Computed values

LiNbO3 (space group Pnma)
functional: HSE
E_form: -2.62 eV/atom
lab value: LiNbO3 (hexagonal, R3c): formation enthalpy = -1365.2 kJ/mol (298 K)

W₃Nb₂C₃N₂ (space group Amm2, No. 38)
functional: r²SCAN
E_form: -0.61 eV/atom

Zn₃Ca₂Ge (space group P6/mmm, No. 191)
functional: r²SCAN
E_form: -0.42 eV/atom

cubic Laves phase Al₂La
functional: DFT-LDA
E_form: -0.51 eV/atom
lab value: formation enthalpy = -36.1 kcal/mol (298 K)

TiSrLi₂O₄ (space group I4̄2m, No. 121)
functional: r²SCAN
E_form: -2.92 eV/atom

LaIr2Ge2 (space group I4/mmm)
functional: r²SCAN
E_form: -0.85 eV/atom

celestine (SrSO₄)
functional: r2SCAN+rVV10
E_form: -2.49 eV/atom
lab value: formation enthalpy = -1450 kJ/mol, or -2.51 eV per atom (at 298 K)

WGe₂ (space group I4/mmm, No. 139)
functional: DFT-LDA
E_form: -0.03 eV/atom